[r²SCAN+D4] α-zinc orthovanadate: K_0 = 133 GPa [experiment: bulk modulus 115 GPa (powder, high-pressure XRD to 15 GPa)]
[r²SCAN+U] Na2FeAlSi4O12 (space group C2): K_0 = 129 GPa
[DFT (LDA)] Cs2KIrO6 (space group Fm-3m): K_0 = 57 GPa
[DFT (r2SCAN)] orthorhombic Al₂MnRu₃ (space group Cmmm): K_0 = 216 GPa
[DFT (r2SCAN)] orthorhombic As₂PtSr (space group Cmcm): K_0 = 85 GPa
[DFT (r2SCAN)] tetragonal MnNi₁₂Si₃ (space group P4/mmm): K_0 = 223 GPa
[DFT (r2SCAN)] L21 AlAu₂Cu: K_0 = 154 GPa
[DFT (r2SCAN)] tetragonal Ge₄Ir₃La₂Pd (space group P4̄m2): K_0 = 149 GPa